## Y2Zr3O9 (P1, triclinic)
a learned potential, harmonic, at constant volume, on a structure that the potential relaxed and DFT didn't results
harmonic heat capacity at 298 K by a learned potential: 267 J/(mol K)

## PuNb2O6 (Pmc21, orthorhombic)
PET-OMat, harmonic, at constant volume, on a structure that the potential relaxed and DFT didn't results
harmonic heat capacity at 298 K by a learned potential: 183.6 J/(mol K)

## ordered Mg2Si0.75Ge0.25 (Pm-3m, cubic)
GGA-PBEsol results
mean linear thermal expansion coefficient at 300 K: 14.32 10⁻⁶/K
mean Grüneisen parameter at 300 K: 1.341
heat capacity at constant pressure at 300 K: 69.15 J/(mol K)
entropy at 298.15 K: 79.92 J/(mol K)

## rock-salt NbC (Fm-3m)
r2SCAN+rVV10, quasi-harmonic to first order, at constant pressure, with the electrons' part, if any results
heat capacity at constant pressure at 300 K by r2SCAN: 38.2 J/(mol K)
observed: heat capacity = 36.8 J/(mol K) (B1)

## Ir3Rh (Pm-3m, cubic)
PET-OMAD-S (machine-learned potential) results
mean linear thermal expansion coefficient at 300 K: 6.793 10⁻⁶/K
mean Grüneisen parameter at 300 K: 2.639
heat capacity at constant pressure at 300 K: 96.56 J/(mol K)
entropy at 298.15 K: 132.92 J/(mol K)
observed: Ir0.75Rh0.25 (alloy, Fm-3m): linear thermal expansion coefficient = 7.63 10⁻⁶/K (295 to 403 K, push-rod dilatometry)

## MgPd6BBi (P4/nmm)
PBEsol, quasi-harmonic to first order, at constant pressure, with the electrons' part, if any results
heat capacity at constant pressure at 300 K by PBEsol: 215.1 J/(mol K)

## Li8Ca3MgF16 (P4mm, tetragonal)
r2SCAN, harmonic results
vibrational entropy at 298 K by r2SCAN: 563 J/(mol K)
lowest phonon among the waves that double the cell (negative if imaginary) by r2SCAN: 14 cm⁻¹
highest phonon at Γ without the LO shift by r2SCAN: 633 cm⁻¹
mean phonon frequency by r2SCAN: 307 cm⁻¹
zero-point energy by r2SCAN: 57.2 meV per atom
most imaginary phonon (negative, or 0 if there is none) by r2SCAN: 0 cm⁻¹

## antifluorite potassium selenide (K2Se)
PET-OMAD-S (machine-learned potential) results
mean linear thermal expansion coefficient at 300 K: 30.00 10⁻⁶/K
mean Grüneisen parameter at 300 K: 1.377
heat capacity at constant pressure at 300 K: 76.05 J/(mol K)
entropy at 298.15 K: 135.69 J/(mol K)

## O3-sodium cobalt oxide (NaCoO2)
PET-OMAD-S (machine-learned potential) results
lowest optical phonon at the zone centre (negative if imaginary): 195.8 cm⁻¹
mean linear thermal expansion coefficient at 300 K: 9.038 10⁻⁶/K
thermal expansion coefficient across the c axis at 300 K: -0.033 10⁻⁶/K
thermal expansion coefficient along the c axis at 300 K: 27.18 10⁻⁶/K
mean Grüneisen parameter at 300 K: 1.206
heat capacity at constant pressure at 300 K: 75.76 J/(mol K)
observed: linear thermal expansion coefficient = 17.1 10⁻⁶/K (O3-type layered, powder, along c, 300 K, temperature-dependent synchrotron XRD), linear thermal expansion coefficient = 9.8 10⁻⁶/K (O3-type layered, powder, in the basal plane, 300 K, temperature-dependent synchrotron XRD)

## Ti4C3N (Pm-3m, cubic)
GGA-PBEsol results
mean linear thermal expansion coefficient at 300 K: 5.980 10⁻⁶/K
mean Grüneisen parameter at 300 K: 1.688
heat capacity at constant pressure at 300 K: 139.92 J/(mol K)
entropy at 298.15 K: 100.96 J/(mol K)

## MgRhGe (P4/nmm, tetragonal)
PBEsol, harmonic results
ratio of the lowest phonon gap's upper edge to its lower (1 if there is no gap) by PBEsol: 1
zero-point energy by PBEsol: 33.8 meV per atom
vibrational entropy at 298 K by PBEsol: 92.7 J/(mol K)
harmonic heat capacity at 298 K by PBEsol: 69.9 J/(mol K)

## BAlPSb (P3m1, trigonal)
PET-OMAD-S (machine-learned potential) results
entropy at 298.15 K: 89.12 J/(mol K)

## B2 MoW (Pm-3m)
GGA-PBEsol results
mean linear thermal expansion coefficient at 300 K: 4.698 10⁻⁶/K
mean Grüneisen parameter at 300 K: 1.693
heat capacity at constant pressure at 300 K: 47.72 J/(mol K)
entropy at 298.15 K: 61.10 J/(mol K)

## AlB2-type niobium diboride (NbB2)
GGA-PBEsol results
mean linear thermal expansion coefficient at 300 K: 5.610 10⁻⁶/K
mean Grüneisen parameter at 300 K: 1.704
heat capacity at constant pressure at 300 K: 49.44 J/(mol K)
entropy at 298.15 K: 39.12 J/(mol K)
observed: linear thermal expansion coefficient = 8 10⁻⁶/K (300 to 1300 K), heat capacity = 48 J/(mol K) (hexagonal), standard entropy = 38.1 J/(mol K) (298.15 K, low-temperature heat capacity)

## wurtzite beryllium sulphide (BeS)
GGA-PBE results
entropy at 298.15 K: 30.60 J/(mol K)
observed: BeS (F-43m): standard entropy = 8.4 cal/(mol K) (298 K)

## wurtzite indium(III) phosphide (InP)
PET-OMAD-S (machine-learned potential) results
entropy at 298.15 K: 65.14 J/(mol K)
observed: InP (F-43m): standard entropy = 59.8 J/(mol K) (298 K)